Q: What does r2SCAN with HSE06 band edges give for Ti_Hf in tetragonal hafnium titanate (I41/a, tetragonal)?
A: The zero-phonon line (ZPL) for hole capture at q = -1 is 3.70 eV, the lattice reorganization energy λ (h⁺ capture, initial q = -1) is 0.64 eV, the mean energy of the phonons coupled to hole capture by a centre of charge -1 is 79 meV, the Huang–Rhys factor S (lower bound, hole capture, q = -1) is 8.1 and the luminescence peak if a centre of charge -1 captures a hole radiatively is 3.06 eV.

Task: estimate the DFT-PBEsol result for rhombohedral rubidium lithium indium bromide RbLi2InBr6 (R-3, rhombohedral).
Answer: calculated energy band gap 2.9 eV

Q: What does DFT-r2SCAN give for BaCaGa4 (Immm)?
A: The EFG Vzz (Ba) is 3.77 ×10²¹ V/m², the EFG asymmetry (Ba) is 0.96, the unsigned quadrupole coupling constant (QCC) of Ba is 21.5 MHz, the highest nuclear quadrupole resonance frequency of barium is 12.3 MHz, the EFG Vzz (Ca) is 0.28 ×10²¹ V/m² and the EFG asymmetry (Ca) is 0.34.

Q: What does HSE06+D3 give for triclinic C12H7NO3 (P-1, triclinic) (at 2 GPa)?
A: The atomic volume is 9 A^3/atom.
In the lab, C12H7NO3 (P-1) at ambient pressure shows a volume of 10.20 Å³/atom (293 K, diffraction).

Task: estimate the DFT-HSE06 result for monoclinic silver cobalt palladium oxide Ag3CoPd3O8 (C2/m, monoclinic).
Answer: magnitude of the largest Pd magnetic moment within atomic spheres 0.53 μB and magnitude of the largest O magnetic moment within atomic spheres 0.26 μB

Task: estimate the r2SCAN shifted to the HSE06 gap result for CuGa2O4 (P4122).
Answer: direct optical absorption onset E_onset at 1 μm⁻¹ 3.51 eV, calculated E_onset − Eg 0.00 eV, direct optical absorption onset E_onset at 10 μm⁻¹ 4.31 eV, linear absorption coefficient (direct transitions, 589 nm) 0.00 per μm and ideal PCE at 0.5 μm absorber thickness (direct transitions only) 0.5 %

Task: estimate the DFT-r2SCAN result for a (1 0 -2)-oriented surface of monoclinic Mg6AgIn3 intermetallic (P21/m, monoclinic).
Answer: work function 3.8 eV

Task: estimate the r2SCAN+U shifted to the HSE06 gap result for KMgUBr6 (P-31c).
Answer: long-wavelength index of refraction 1.76, ε∞ 3.11, RI at 589 nm 1.81, birefringence in the long-wavelength limit 0.034, double refraction for 589 nm light 0.043 and V-number 18

Q: What does HISS give for monoclinic Mn2FePtNi8 intermetallic (Cm, monoclinic) (-0.8% biaxial strain in the (100) plane)?
A: The calculated energy band gap is 0.0 eV.

Q: What does r2SCAN+rVV10 give for Cs2RuCl4F2 (I4/mmm)?
A: The electron effective mass is 28.00 m_0.

Task: estimate the r2SCAN+SOC result for tetragonal Ta3VMn2 intermetallic (P4/mmm, tetragonal).
Answer: Mn orbital moment for magnetization along the c axis -0.005 μB and Mn orbital magnetic moment (spin quantization axis along a) -0.003 μB

Q: What does DFT-r2SCAN give for a (10-10)-oriented surface of hexagonal Zr2(CN2)N2 (P63/mmc, hexagonal)?
A: The E_vac − E_VBM is 5.7 eV.

Task: estimate the DFT-PBEsol result for Ru4Ir5 (I4/mmm).
Answer: elastic stiffness coefficient c33 629.6 GPa, elastic stiffness coefficient c44 298.4 GPa, Poisson's ratio (Voigt–Reuss–Hill average) 0.224, speed of sound (longitudinal, polycrystalline) 6.197 km s⁻¹, transverse elastic wave velocity in the polycrystal 3.694 km s⁻¹ and θD from the mean sound velocity 508.4 K

Task: estimate the r2SCAN with HSE06 band edges result for interstitial Ca in Ca6SnO8 (Fm-3m) (remark: further charges may be stable).
Answer: transition level (0/2+) above Ev 4.25 eV and transition level (0/2+) below Ec 0.65 eV

Task: estimate the DFT-r2SCAN result for monoclinic magnesium zinc oxide Mg2ZnO3 (Cc, monoclinic).
Answer: electron effective mass 0.34 m_0

Q: What does PBE0-1/3 give for zinc-blende ZnSe (F-43m) (+1.5% uniaxial strain along [001])?
A: The calculated min. direct gap is 3.637 eV.
Experimentally, unstrained ZnSe (F-43m) has a band gap of 2.58 eV (298 K).

Task: estimate the DFT-r2SCAN result for orthorhombic Ta4W3Ru intermetallic (Pmmm, orthorhombic).
Answer: plasma frequency ωp 5.65 eV, Fermi velocity vF (rms) 7.13 ×10⁵ m/s, product of electrical resistivity ρ and carrier mean free path λ 11.7 ×10⁻¹⁶ Ω m², min. plasma freq. 5.31 eV, maximum plasma energy ħω_p 6.08 eV and electrical resistivity times electron mean free path (ρ·λ) for transport along the best axis 10.0 ×10⁻¹⁶ Ω m²

Q: What does DFT-r2SCAN give for monoclinic nickel chromium selenide NiCr2Se4 (C2/m, monoclinic)?
A: The modulus of rigidity is 43.1 GPa, the modulus of elasticity is 107 GPa, the Poisson's ratio is 0.24, the theoretical density is 6.04 g/cc, the bulk modulus is 68.8 GPa and the universal anisotropy index A^U is 0.36.

Task: estimate the DFT-r2SCAN result for rhombohedral Pt2AuIn4 intermetallic (R-3m, rhombohedral).
Answer: single-crystal elastic constant C11 110 GPa, single-crystal elastic constant C12 88.4 GPa, single-crystal elastic constant C13 86.1 GPa, single-crystal elastic constant C33 171 GPa, single-crystal elastic constant C44 33.8 GPa and single-crystal elastic constant C14 1.5 GPa

Task: estimate the r2SCAN+rVV10 result for orthorhombic Sn2(BF4)F3 (Pnma, orthorhombic).
Answer: bulk modulus K 21 GPa

Task: estimate the r2SCAN+rVV10 result for amorphous germanium-silicon-selenium (48 at.% Ge, 12 at.% Si and 40 at.% Se) (remark: a learned potential made the glass; this method failed its lab check; its conductivities tend to be low).
Answer: harmonic (Allen-Feldman) thermal conductivity at 600 K 0.242 W/(m·K)

Q: What does DFT-r2SCAN give for trigonal PdPtIn2 intermetallic (P-3m1, trigonal)?
A: The bulk modulus K is 127 GPa.

Q: What does r2SCAN+rVV10 give for the (010) surface of BaMnS2 (Cmcm) (ending in S over Ba)?
A: The height of occupied surface states above the valence-band maximum (VBM) is 0.50 eV and the mean tensile surface stress (τ11 + τ22)/2 is -0.2 N/m.

Q: What does SevenNet-l3i5 (machine-learned potential) give for HfNi4S4 (I-42m)?
A: The bulk modulus K is 95 GPa.